{"compound": "YMnTe3", "space_group": "#11", "method": "r2SCAN+rVV10", "log moment slope with log volume": 0.49, "hydrostatic bulk modulus [GPa]": 50.6}
{"compound": "Y2TiAl3", "space_group": "#166", "method": "r2SCAN", "log moment slope with log volume": 2.33, "hydrostatic bulk modulus [GPa]": 81.7}
{"compound": "rock-salt cerium antimonide", "experiment": "bulk modulus 71.5 GPa (powder, high-pressure X-ray diffraction)", "method": "r2SCAN+rVV10", "log moment slope with log volume": 0.61, "hydrostatic bulk modulus [GPa]": 51.8}
{"compound": "CrAl5", "space_group": "#167", "method": "r2SCAN", "log moment slope with log volume": 5.88, "hydrostatic bulk modulus [GPa]": 78.0}
{"compound": "Y5Mg4Ag", "space_group": "#123", "method": "r2SCAN", "log moment slope with log volume": 1.11, "hydrostatic bulk modulus [GPa]": 47.5}
{"compound": "Cu2ZnAlS4", "space_group": "I-42m", "method": "r2SCAN", "log moment slope with log volume": 2.90, "hydrostatic bulk modulus [GPa]": 84.0}
{"compound": "La2CoSi3", "space_group": "#69", "method": "r2SCAN", "log moment slope with log volume": 1.92, "hydrostatic bulk modulus [GPa]": 88.2}
{"compound": "CoNi2Pt", "space_group": "#119", "method": "r2SCAN", "log moment slope with log volume": 0.64}
{"compound": "VMnRuPt", "space_group": "#47", "method": "r2SCAN", "log moment slope with log volume": 3.11, "hydrostatic bulk modulus [GPa]": 142}
{"compound": "Ba2Sr2Fe4O11", "space_group": "Cmmm", "method": "r2SCAN+U", "log moment slope with log volume": 0.11, "hydrostatic bulk modulus [GPa]": 138}
{"compound": "MnIr4", "space_group": "I4/m", "method": "r2SCAN", "log moment slope with log volume": 1.01, "hydrostatic bulk modulus [GPa]": 296}
{"compound": "TaFe4Pd", "space_group": "#216", "method": "r2SCAN", "log moment slope with log volume": 0.84, "hydrostatic bulk modulus [GPa]": 194}